## MnHfO4 [P2/c]
derived from a Pourbaix diagram (r2SCAN+U, with tabulated energies of ions and oxides) results
highest energy above the Pourbaix hull per Mn atom at pH 0 for potentials from 1.23 to 1.8 V: 1.01 eV